Computed values

PET-OMAD-S+D3(BJ) (machine-learned potential) gives AsGa ((001) in-plane biaxial strain of -1.5%) a strain energy of 3.361 meV atom⁻¹ and a mean biaxial stress (tension positive) of -1.635 GPa.
r2SCAN gives pyrochlore Cd2O7Ru2 a formation energy of -1.21 eV/atom.
PBE+D3(BJ) gives an ultrathin sheet of SSb2SeTe (R3m) (3-layer slab) a cleavage energy of 0.43 J m⁻².
r2SCAN gives ClNaO3 (P213) a crystal density of 2.53 g/cm3, an E_hull (compound itself excluded from the hull) of 121 meV atom⁻¹ and a cohesive energy (E_coh) of 2.91 eV/atom. In the lab, ClNaO3 (P213) shows a density of 2.49 g/cm³ (single crystal, 293 K).
LDA predicts that Al2GaN3 (I4/mmm) has a cell volume per atom of 8.5 Å^3/atom.
PBE+D3(BJ) predicts that an ultrathin sheet of Se4SnTi (P2/m) (1L) has a cleavage energy of 0.42 J m⁻².
r2SCAN predicts that CuNb3Ru2Sn3 (Imm2) has a crystal density of 8.58 g/cm3, an E_hull (compound itself excluded from the hull) of 34 meV atom⁻¹ and a cohesive energy (E_coh) of 5.29 eV/atom.
PBEsol gives ordered Ga0.5Al0.5N (P3m1) (in the InAlN2 lattice) an avg. NN distance rNN of 2.018 Å and an avg. NN distance at the Ga site (4 neighbors) of 2.052 Å.
PET-MAD-S 1.6 (machine-learned potential) gives CN2Nb2Ta (P3m1) a G_VRH of 185.0 GPa, a Hill-averaged Young's modulus of 449.7 GPa, an elastic stiffness c11 of 504.9 GPa, an elastic stiffness c12 of 133.6 GPa, an elastic stiffness c13 of 111.0 GPa and an elastic stiffness c33 of 662.3 GPa.
Boltzmann transport at a constant relaxation time (r2SCAN's bands fitted to HSE06's, with spin-orbit coupling) predicts that CuH2Na (I-42d) (temperature: 600, bands: hse06, doping: 21) has an n-type Seebeck coefficient S (CRTA, n = 10²¹ cm⁻³, T = 600 K) of -83 μV/K, an electron transport effective mass at 600 K and a carrier density of 10²¹ cm⁻³ of 0.51 m_e, an n-type Fermi surface complexity factor Nv*K* (10²¹ cm⁻³, 600 K) of 4.8, a maximum n-type power factor at 600 K (τ = 10 fs) of 38.9 μW/(cm K²), an n-type PF_max (best axis, 600 K, τ = 10 fs) of 47.3 μW/(cm K²) and a thermoelectric power factor (PF) anisotropy ratio, best/worst axis, with electron doping optimized for the best axis (T = 600 K) of 1.4.
HSEsol gives AsKSn (R3m) a total magnetic moment per atom of 0.00 μB per atom.
MACE-MPA-0 (machine-learned potential) gives AlCoHfRh (P4mm) a lowest Γ-point phonon frequency excluding acoustic modes (imaginary reported as negative) of 114.3 cm⁻¹.
PBE0 predicts that AsGa3PSb (P3m1) has a computed Eg (direct) of 1.111 eV.
LDA gives CNTaTi (P4/mmm) a lowest Γ-point phonon frequency excluding acoustic modes (imaginary reported as negative) of 220.8 cm⁻¹.
r2SCAN predicts that NbSbSeS (P3m1) (wavelength: 633, thickness: 10) has a plasma energy (minimum over polarisation directions) of 0.97 eV, a reflectance R at λ = 633 nm of 53 %, a −ε1/ε2 at 633 nm of 0.10, a CIELAB L* of 74, a CIELAB a* of 4 and a b* of 2.
r2SCAN+U+rVV10 gives beta-CrHO2 (Pmn21) a cell volume per atom of 7.8 Å^3/atom. Experiment gives it a volume of 7.82 Å³/atom (diffraction).
r2SCAN+U predicts that LiMn2GaO6 (R3) has a crystal density of 5.06 g/cm3.
HSE06 gives ZrSiC2 (P3m1) a computed electronic band gap of 1.58 eV.
DD-r2SCANH with spin-orbit coupling gives BaF6HgPb (Imm2) a computed electronic band gap of 6.08 eV.
PBEsol+DMFT at 600 K predicts that CoO2 (Pa-3) (double counting: following, kelvin: 600) has a minimum of the magnetic-ion character at the VBM and at the CBM (DMFT, 0 if gapless or if the gap is set by a wide band) of 54 % and a DMFT average long-lived local moment per Co atom of 2.9 μ_B.
r2SCAN predicts that B3KNa2O6 (Cc) has a computed lowest direct bandgap of 4.82 eV.
r2SCAN+U predicts that Cr5Na3O8 (R-3m) (remark: the magnetic order is undecided) has a maximum local moment m_max of 2.98 μ_B, a Js of 0.00 T and an abs((N_↑ − N_↓)/(N_↑ + N_↓)) at EF of 0.0 %.
GW (G₀W₀@PBE) gives cubic AsB ((001) in-plane biaxial strain of +3%) a computed Eg (direct) of 3.567 eV. As measured, unstrained AsB (zinc blende, F-43m) has a smallest direct gap of 4.12 eV (300 K, spectroscopic ellipsometry).
r2SCAN+D4 predicts that HHf2NbS6 (Cm) has a maximum local moment m_max of 0.77 μ_B, a Js of 0.00 T and a lowest energy among non-FM spin configurations, referenced to FM of -12 meV per magnetic atom.
r2SCAN+rVV10 predicts that F8SnV (Imm2) has a maximum local moment m_max of 0.73 μ_B, a Js of 0.00 T and a lowest energy among non-FM spin configurations, referenced to FM of -9 meV per magnetic atom.
PBEsol predicts that ordered In0.5Al0.5N (P3m1) ((0001) in-plane biaxial strain of +0.8%) has a computed electronic band gap of 0.98 eV. In experiments on In0.5Al0.5N (alloy, wurtzite, P63mc), the optical gap is 2.56 eV (film, sputtered on sapphire, degenerate n-type 10^20-10^21 cm-3, Burstein-Moss shifted).
r2SCAN+U gives BaMnO2 (I-42d) a maximum local moment m_max of 3.98 μ_B, a Js of 0.00 T and a lowest energy among non-FM spin configurations, referenced to FM of -60 meV per magnetic atom.
r2SCAN+rVV10 predicts that F5Pa (I422) has a crystal density of 8.11 g/cm3, an E_hull (compound itself excluded from the hull) of 83 meV atom⁻¹ and a cohesive energy (E_coh) of 5.79 eV/atom. Measurements on F5Pa (tetragonal, I-42d) find a density of 6.28 g/cm³.
r2SCAN+SOC predicts that N4NbTa2Ti (I-4m2) has a density of states N(E) averaged over approximately EF ± 0.2 eV of 0.447 states/eV per atom.
PBE predicts that GaSb has a cell volume per atom of 30.0 Å^3/atom.
r2SCAN gives Al2NiS4 (P3m1) a total magnetic moment per atom of 0.00 μB per atom.
PBEsol gives a neutral Si vacancy (V_Si) (site 1 of 3) in CSi5 (I-4m2) (silicon-rich, 30 atoms/cell) an E_f of 0.52 eV.